{"formula": "Rb(UO2)(NO3)3 (R-3c, hexagonal axes, 96 atoms per cell)", "source": "lab-measured", "cell volume": "1441 Å³, or 15.01 Å³ per atom"}
{"formula": "LaFePO (tetragonal ZrCuSiAs-type, P4/nmm, Z = 2, 300 K, powder XRD)", "source": "lab-measured", "cell volume": "133.9 Å³, or 16.74 Å³ per atom"}
{"formula": "TiTc (CsCl type, Pm-3m, 2 atoms per cell, annealed at 700 °C, X-ray diffraction)", "source": "lab-measured", "cell volume": "29.53 Å³, or 14.77 Å³ per atom"}
{"formula": "CeCo3B2 (P6/mmm, Z = 1, diffraction)", "source": "lab-measured", "cell volume": "67.39 Å³, or 11.23 Å³ per atom"}
{"formula": "Ba2Tb2Co4O11 (Pmmm, 19 atoms per cell, diffraction)", "source": "lab-measured", "cell volume": "227.1 Å³, or 11.95 Å³ per atom"}
{"formula": "Sc5Sn3 (P63/mcm, Z = 2, diffraction)", "source": "lab-measured", "cell volume": "365.6 Å³, or 22.85 Å³ per atom"}
{"formula": "K2MoCl6 (K2PtCl6 type, Fm-3m, Z = 4)", "source": "lab-measured", "cell volume": "955.7 Å³, or 26.55 Å³ per atom"}
{"formula": "TlCdBr3 (Pnma, Z = 4, diffraction)", "source": "lab-measured", "cell volume": "597.3 Å³, or 29.86 Å³ per atom"}
{"formula": "PrSi2Ag2 (I4/mmm, Z = 2, diffraction)", "source": "lab-measured", "cell volume": "191.5 Å³, or 19.15 Å³ per atom"}
{"formula": "EuTl2 (P63/mmc, 6 atoms per cell, diffraction)", "source": "lab-measured", "cell volume": "174.8 Å³, or 29.14 Å³ per atom"}
{"formula": "MnGe (cubic B20, P213, Z = 4, 300 K, synchrotron powder X-ray diffraction)", "source": "lab-measured", "cell volume": "110.2 Å³, or 13.78 Å³ per atom"}
{"formula": "MgNi3 (AlCu3 type, Pm-3m, 4 atoms per cell)", "source": "lab-measured", "cell volume": "51.42 Å³, or 12.85 Å³ per atom"}
{"formula": "KInP2S7 (C2, Z = 2, diffraction)", "source": "lab-measured", "cell volume": "544.2 Å³, or 24.74 Å³ per atom"}
{"formula": "Ba2InUO6 (Fm-3m, Z = 4, experimental value quoted from Galasso)", "source": "lab-measured", "cell volume": "618.5 Å³, or 15.46 Å³ per atom"}
{"formula": "Mg2Ni3P (R-3m, hexagonal axes, 18 atoms per cell, X-ray diffraction)", "source": "lab-measured", "cell volume": "234.6 Å³, or 13.03 Å³ per atom"}
{"formula": "LiCoO2 (R-3m, hexagonal axes, Z = 3, powder, hydrothermal, 200 C, 150 nm platelets, XRD)", "source": "lab-measured", "cell volume": "96.23 Å³, or 8.02 Å³ per atom"}